In experiments on MnV2O4 (Fd-3m), the ordered moment is 4.2 μB (for Mn, roughly, at 5 K, by neutron diffraction, on a powder) and the ordered moment is 1.3 μB (for V, roughly, at 5 K, by neutron diffraction, on a powder). MnV<sub>2</sub>O<sub>4</sub> (space group Fd-3m) was studied in BLYP, where its site-resolved spin magnetic moment of Mn equals 3.75 μB and its site-resolved spin magnetic moment of V equals 1.41 μB.
Na<sub>4</sub>Ni<sub>5</sub>O<sub>10</sub> (space group P-1) was studied in r2SCAN+U, where its formation energy from the elements equals -1.28 eV per atom.
CGe<sub>13</sub>Si<sub>2</sub> (space group P3m1) ((0001) in-plane biaxial strain of -1%) was studied in GFN1-xTB (tight binding), where its N(E) within ~0.4 eV of E<sub>F</sub> equals 0.131 states/eV per atom, its E<sub>strain</sub> equals 2.314 meV per atom and its half-trace of the in-plane stress tensor (compression negative) equals -1.676 GPa.
Within r²SCAN, Ti<sub>2</sub>AlC MAX phase (space group P6<sub>3</sub>/mmc) (-2% uniaxial strain parallel to [1-100]) is found to have a ⟨ε<sub>⊥</sub>⟩ of 0.344 %.
Within r²SCAN, perite PbBiO<sub>2</sub>Cl (calculated at 300 K) is found to have a 100 × F<sub>cubic</sub>/F<sub>harmonic</sub> at classical thermal displacements of 16, a percentage of the inverse lifetime of heat-carrying phonons due to four-phonon collisions of 11 and a coherence contribution to lattice thermal conductivity in percent of 7.
NaLa(SeO<sub>4</sub>)<sub>2</sub> (space group P-1) was studied in r²SCAN, where its electron DOS mass m<sub>de</sub> equals 0.63 m_e, its N<sub>C</sub> (300 K) equals 1.3e+19 cm^-3, its ΔE to next CB equals 0.57 eV, its valence-band hole effective mass equals 5.4 m_e, its hole DOS mass m<sub>dh</sub> equals 5.9 m_e and its effective density of states in the valence band at 300 K equals 3.6e+20 cm^-3.
Cu vacancy in CuPt2S4 (space group P2/m) was studied in r2SCAN with HSE06 band edges, where its ε(0/−1) − E<sub>v</sub> equals 0.03 eV and its E<sub>c</sub> − ε(0/−1) equals 0.87 eV.
The (010) facet of NaZnSb (sodium zinc antimonide) (space group Pnma) was studied in r²SCAN, where its surface energy γ equals 0.45 J m⁻².
Within r2SCAN+rVV10 with HSE06 band edges, trigonal silica(01-11)/lanthanum niobate (110) is found to have a barrier height for holes going from the film to the substrate of -1.20 eV and a barrier height for electrons going from the substrate to the film of 1.41 eV.
N<sub>O</sub> in BaAu<sub>2</sub>O<sub>4</sub> (space group I4<sub>1</sub>/a) was studied in r2SCAN with HSE06 band edges, where its ε(+1/0) − E<sub>v</sub> equals 0.48 eV, its E<sub>c</sub> − ε(+1/0) equals 2.62 eV, its ε(0/−1) − E<sub>v</sub> equals 2.44 eV and its E<sub>c</sub> − ε(0/−1) equals 0.66 eV.
BaAs<sub>2</sub>O<sub>6</sub> (space group C2/c) was studied in SevenNet-0+D3(BJ) (machine-learned potential), where its mean atomic volume equals 14.3 A^3/atom.
Within r²SCAN, U<sub>3</sub>B<sub>2</sub>C<sub>4</sub> (space group Immm) is found to have a magnetisation μ<sub>0M</sub> of 0.35 T.
CuGaOS (space group P2<sub>1</sub>/c) was studied in r2SCAN shifted to the HSE06 gap, where its calculated optical absorption onset relative to E<sub>g</sub> equals 0.03 eV, its threshold energy for direct absorption of 10 per micrometer equals 2.96 eV, its α<sub>dir</sub>(589 nm) equals 4.1 per μm and its ideal solar cell efficiency for a 0.5 μm thick absorber with direct absorption only equals 31.8 %.
Rb<sub>2</sub>VBr<sub>6</sub> (space group Immm) was studied in HSE, where its calculated band gap equals 1.48 eV.
Within r2SCAN+rVV10, glassy silicon-boron-nitrogen-hydrogen (30 at.% Si, 7 at.% B, 31 at.% N and 32 at.% H, 2.419 g/cc) (remark: a learned potential made the glass) is found to have a P of 4.4 GPa.
Within r2SCAN+SOC, ZrTe (zirconium monotelluride) (space group P-6m2) is found to have a calculated band gap of 0.00 eV.